| Compound | Space group | System | experiment | Method | Remark | Result |
|---|---|---|---|---|---|---|
| Ti4AuTl3 | P4/mmm | - | - | DFT-r2SCAN | - | heat of formation -0.05 eV per atom |
| NpIr2 | R-3m | - | NpIr2 (Fd-3m): ordered moment 0.6 μB (polycrystal, for Np, 237Np Mössbauer hyperfine field) | SCAN+rVV10 | - | electronic DOS in a window of about ±0.4 eV centered on the Fermi energy 2.108 states/eV per atom; highest spin magnetic moment among all atomic sites 3.438 Bohr magnetons |
| AuIn6Bi2 | P2/m | - | - | r2SCAN+rVV10 | - | Au 5d PDOS at EF (states/eV/Au atom) 0.10; In 5s PDOS at EF (states/eV/In atom) 0.11; In 5p PDOS at EF (states/eV/In atom) 0.27; Bi 6s PDOS at EF (states/eV/Bi atom) 0.056; Bi 6p PDOS at EF (states/eV/Bi atom) 0.33 |
| Sr3Pt2O6(010) surface | C2/c | outermost layer Sr2O2, subsurface Sr, from the bulk band edges | - | DFT-r2SCAN | - | surface ionization energy 3.30 eV |
| tetragonal BiOI | P4/nmm | - | - | DFT-PBE | - | heat of formation -0.95 eV per atom |
| C13H16N2O4 | P-1 | - | - | r2SCAN+rVV10 | - | mean C Bader volume 9.2 Å^3; mean H Bader volume 5.2 Å^3; mean O Bader volume 17.6 Å^3; mean N Bader volume 14.5 Å^3 |
| PbAs2O2F8 | P-1 | - | - | HSE06+BSE | - | EB of the lowest-lying direct exciton 2.458 eV; excitation energy of the lowest-lying bright excitonic state 2.534 eV |
| PtSnSe | P2_13 | - | - | DFT-r2SCAN | - | calculated density 10.34 g cm⁻³; E_compound − E_competing phases 7 meV/atom; energy of cohesion 4.43 eV per atom |
| ordered Cd0.75Zn0.25O | P-43m | - | - | DFT-PBEsol | - | min. optical phonon freq. at Γ (imag. as negative) 72.79 cm^-1; average lattice thermal conductivity at 300 K 10.16 W/mK; orientation-averaged phonon thermal conductivity at 300 K for isotopically pure material 10.51 W/mK |
| Na3Ba3Sb2As | P-62m | - | - | r2SCAN with spin–orbit coupling | - | spin-orbit-induced spin splitting in the valence band 0.00 meV; conduction band spin-splitting energy 0.00 meV |
| cubic HoMg(111)/cubic Ge(111) interface | - | - | - | r2SCAN+rVV10 | this method failed a lab check: work of separation | interfacial work of separation 2.63 J m⁻² |
| LiMgBN2 | I-4m2 | - | - | DFT-HSE06 | - | calculated bandgap 3.71 eV |
| NbPd2 | - | (010) film, about 10 Å thick, with Ag for the outermost Pd | - | DFT-HSE06 | - | electron work function 4.15 eV |
| Sc2Pd2Ga | Immm | - | - | DFT-r2SCAN | - | heat of formation -0.84 eV per atom |
| SrBiS2F | P4/nmm | electrons | - | HSE06 with spin–orbit coupling | - | maximum power factor per unit relaxation time (PF/τ) at 300 K 15 ×10¹⁰ W/(m K² s); maximum power factor per unit relaxation time (PF/τ) at 600 K 28 ×10¹⁰ W/(m K² s); maximum power factor per unit relaxation time (PF/τ) at 900 K 41 ×10¹⁰ W/(m K² s) |
| Sr2NF | R-3m | - | - | DFT-r2SCAN | - | r.m.s. amplitude of thermal vibration of Sr along the c-axis at T = 298 K 0.088 angstrom; root-mean-square displacement of strontium perpendicular to the c axis at 298 K 0.086 angstrom; r.m.s. amplitude of thermal vibration of N along the c-axis at T = 298 K 0.103 angstrom; root-mean-square displacement of nitrogen perpendicular to the c axis at 298 K 0.087 angstrom; r.m.s. amplitude of thermal vibration of F along the c-axis at T = 298 K 0.118 angstrom; root-mean-square displacement of fluorine perpendicular to the c axis at 298 K 0.141 angstrom |
| Zr5RuSb3 | P6_3/mcm | - | - | DFT-r2SCAN | - | n(Zr 4d) per atom summed over filled states 3.2; barycentre of the filled part of the Zr 4d band referenced to the Fermi energy -2.21 eV; n(Ru 4d) per atom summed over filled states 7.3; barycentre of the filled part of the Ru 4d band referenced to the Fermi energy -2.48 eV; n(Sb 5s) per atom summed over filled states 1.5; barycentre of the filled part of the Sb 5s band referenced to the Fermi energy -10.33 eV |
| Fe4O(PO4)2 | P2_1/c | - | - | DFT-HSE06 | - | calculated direct band gap 3.18 eV |
| alpha-quartz SiO2 | P3221 | Zr on Si's site next to a vacancy of Si | - | DFT-r2SCAN | Zr_Si–v_Si(-2) can rearrange into a lower defect; Zr_Si–v_Si(-2) may not be converged; Zr_Si–v_Si can rearrange into a lower defect; the host may rearrange around v_Si(-2) | pair binding energy (energy cost of separating the pair) for Zr_Si^0 + V_Si^2- ⇌ (Zr_Si-V_Si)^2- 2.57 eV |
| Co2AuTe4 | I41/amd | Mn substituting for Co, 1 in 8 | - | DFT-PBEsol | - | electronic DOS in a window of about ±0.4 eV centered on the Fermi energy 0.449 states/eV per atom; spin polarization near EF -6.02 %; M_tot per cell 2.345 Bohr magnetons; highest spin magnetic moment among all atomic sites 2.607 Bohr magnetons |
| LaSc4Si4 | P2_12_12_1 | - | - | DFT-r2SCAN | - | electronic DOS at the Fermi energy 0.72 per eV per atom |
| Cs4CuAuAs2 | C2/m | - | - | r2SCAN+rVV10 | - | me* 0.41 m₀ |
| Ga2GeS4 | Cccm | - | - | DFT-r2SCAN | - | energy above the convex hull 135 meV/atom; energy of cohesion 3.59 eV per atom; calculated density 3.83 g cm⁻³ |
| YCuGa5 | P4/mmm | - | - | DFT-r2SCAN | - | plasma energy ħω_p 6.41 eV; square root of the mean-square Fermi velocity 8.88 ×10⁵ m/s; ρ0λ product 11.4 ×10⁻¹⁶ Ω m²; ħω_p,min 5.74 eV; ħω_p (max) 6.72 eV; resistivity–mean free path product along the best axis 10.8 ×10⁻¹⁶ Ω m² |